Task: estimate the r²SCAN result for Heusler Cu₂TiIn.
Answer: bulk resistivity at room temperature 18.4 μΩ-cm

Q: What does r²SCAN give for face-centered cubic Zr?
A: The bulk resistivity at room temperature is 34.6 μΩ-cm.
Measurements on Zr (P63/mmc) find a resistivity of 41.7 μΩ cm (273 K).

Q: What does r²SCAN give for intermetallic ScSn in I4₁/amd?
A: The bulk resistivity at room temperature is 20.9 μΩ-cm.

Task: estimate the GGA-PBEsol result for fcc Cu ((001) biaxial strain, ε = +2.25%).
Answer: bulk resistivity at room temperature 1.7 μΩ-cm
Experiment gives unstrained Cu (Fm-3m) a resistivity of 1.678 μΩ cm (polycrystal, 293 K, handbook value).

Q: What does GGA-PBEsol give for intermetallic TiWCo₆ in P6̄m2?
A: The bulk resistivity at room temperature is 13.1 μΩ-cm.

Task: estimate the r²SCAN result for ZrLi in Pm-3m.
Answer: bulk resistivity at room temperature 40.9 μΩ-cm

Q: What does r²SCAN give for intermetallic ZrCoAl₅ in P4/mmm?
A: The bulk resistivity at room temperature is 9.5 μΩ-cm.

Q: What does GGA-PBEsol give for D022 TiAl₃ in I4/mmm?
A: The bulk resistivity at room temperature is 9.9 μΩ-cm.
In experiments on TiAl3 (I4/mmm), the resistivity is 20 μΩ cm (film, approximate value).

Q: What does r²SCAN give for scandium hydride (ScH) in P4/nmm?
A: The bulk resistivity at room temperature is 51.7 μΩ-cm.

Q: What does GGA-PBEsol give for ordered W₀.₂₅Mo₀.₇₅ in P4/mmm?
A: The bulk resistivity at room temperature is 5.4 μΩ-cm.

Task: estimate the GGA-PBEsol result for intermetallic Li₃In₂ in R3̄m (applied [11̄00]–[0001] shear of +1.5%).
Answer: bulk resistivity at room temperature 11.5 μΩ-cm

Task: estimate the r²SCAN result for YAuAl3 in I4mm.
Answer: bulk resistivity at room temperature 17.8 μΩ-cm

Task: estimate the GGA-PBEsol result for C54 TiSi2 in Fddd (+2% biaxial strain in the (001) plane, other dimensions held).
Answer: bulk resistivity at room temperature 12.8 μΩ-cm
Measurements on unstrained TiSi2 (Fddd) find a resistivity of 18 μΩ cm (298 K).

Q: What does r²SCAN give for Ho2Cu2GaSi in P3m1?
A: The bulk resistivity at room temperature is 48.1 μΩ-cm.

Q: What does r²SCAN give for tantalum silicide (Ta₂Si) in I4/mcm?
A: The bulk resistivity at room temperature is 35.5 μΩ-cm.
Measurements on it find a resistivity of 124 μΩ cm (293 K).

Task: estimate the r²SCAN result for LaCoGe₂Si in I4mm.
Answer: bulk resistivity at room temperature 22.0 μΩ-cm

Q: What does GGA-PBEsol give for intermetallic W₃Re in P4₂/mmc?
A: The bulk resistivity at room temperature is 39.4 μΩ-cm.

Task: estimate the r²SCAN result for hafnium tantalum silicide (HfTaSi) in Ima2.
Answer: bulk resistivity at room temperature 28.2 μΩ-cm

Task: estimate the r²SCAN result for aluminum tantalum carbide (AlTaC₂) in R3̄m.
Answer: bulk resistivity at room temperature 27.9 μΩ-cm

Q: What does r²SCAN give for AlB2-type ZrB₂ (at 5 gigapascals)?
A: The bulk resistivity at room temperature is 4.8 μΩ-cm.
In the lab, ZrB2 (hexagonal, P6/mmm) at ambient pressure shows a resistivity of 9.2 μΩ cm.

Q: What does GGA-PBEsol give for gamma-TiAl (at 5 gigapascals)?
A: The bulk resistivity at room temperature is 18.3 μΩ-cm.
In the lab, TiAl (phase not stated) at ambient pressure shows a resistivity of 48.5 μΩ cm (fused sample).

Task: estimate the GGA-PBEsol result for fcc Au (at 2 gigapascals).
Answer: bulk resistivity at room temperature 2.3 μΩ-cm
In the lab, Au (Fm-3m) at ambient pressure shows a resistivity of 2.35 μΩ cm (DC).

Q: What does r²SCAN give for intermetallic PtCu₃ in Pm3̄m (remark: doubtful)?
A: The bulk resistivity at room temperature is 3.2 μΩ-cm.
Measurements on it find a resistivity of 2.7 μΩ cm (298 K, ordered, phonon part only).

Q: What does r²SCAN give for B2 MgY in Pm3̄m (under uniaxial strain of +1.6% in the [110] direction)?
A: The bulk resistivity at room temperature is 31.8 μΩ-cm.

Task: estimate the GGA-PBEsol result for AgAl3 in I4/mmm.
Answer: bulk resistivity at room temperature 6.4 μΩ-cm

Q: What does r²SCAN give for B2 RhAl in Pm3̄m?
A: The bulk resistivity at room temperature is 4.2 μΩ-cm.

Task: estimate the GGA-PBEsol result for B2 PdCu in Pm-3m (at 10 GPa).
Answer: bulk resistivity at room temperature 3.9 μΩ-cm
Experiment gives PdCu (Pm-3m) at ambient pressure a resistivity of 5.48 μΩ cm (polycrystal, 295 K, resistometry).

Task: estimate the GGA-PBEsol result for intermetallic TaW in P4/nmm (2/2 superlattice).
Answer: bulk resistivity at room temperature 5.1 μΩ-cm

Q: What does r²SCAN give for rock-salt YS in Fm-3m?
A: The bulk resistivity at room temperature is 25.7 μΩ-cm.

Q: What does r²SCAN give for calcium platinum aluminum phosphide (Ca₂Pt₇AlP₃) in I4̄m2?
A: The bulk resistivity at room temperature is 86.7 μΩ-cm.

Q: What does GGA-PBEsol give for BaZnSn3 in I4mm?
A: The bulk resistivity at room temperature is 19.5 μΩ-cm.

Task: estimate the r²SCAN result for tungsten vanadium carbide (WVC₂) in P3̄m1.
Answer: bulk resistivity at room temperature 31.1 μΩ-cm